compound  space group  theory  result  expt.
LuPt2Be  Cmcm  r²SCAN  imaginary part of the interband dielectric function at 0.5 eV 52; imaginary part of the interband dielectric function at 0.75 eV 38; imaginary part of the interband dielectric function at 1 eV 32; imaginary part of the interband dielectric function at 1.25 eV 34; imaginary part of the interband dielectric function at 1.5 eV 24; imaginary part of the interband dielectric function at 2 eV 19  -
CaZnSn  P63/mmc  SG4  average volume per atom 23.7 Å³/atom  CaZnSn (P63mc): volume 23.86 Å³/atom (diffraction)
La6SCl8  R-3  r2SCAN+rVV10  ΔH_f -2.34 eV per atom  -
cesium calcium manganese chloride Cs4CaMn3Cl12  Im-3m  r2SCAN+U+rVV10  electron DOS mass m_de 3.8 m0; conduction band effective density of states N_c at 300 K 1.9e+20 per cm³; ΔE to next CB (same spin) 0.00 eV; hole effective mass 2.6 m0; valence band DOS mass 5.4 m0; effective density of states in the valence band at 300 K 3.2e+20 per cm³  -
rhenium boride Re3B  Cmcm  MS2  ΔH_f -0.16 eV per atom  -
strontium tin sulfide Sr2SnS4  Ama2  GW (G0W0@r2SCAN)  calculated minimum vertical gap between the valence and conduction bands 4.20 eV; QP renormalization factor Z_VBM 0.77; QP renormalization factor Z_CBM 0.80; calculated band gap in the presence of spin-orbit coupling 4.17 eV; calculated minimum direct band gap with spin-orbit coupling 4.17 eV  -
tetragonal MgF2 (101)/tetragonal FeF2 (101) interface  -  r2SCAN+rVV10 with HSE06 band edges  valence band offset of MgF2 with respect to FeF2 -4.62 eV; conduction band offset of MgF2 with respect to FeF2 1.30 eV  -
intermetallic Ni9Zn2Sn  P4/mmm  r²SCAN  ρ × λ (worst axis) 18.2 ×10⁻¹⁶ Ω m²; spin polarization of the current 31 %  -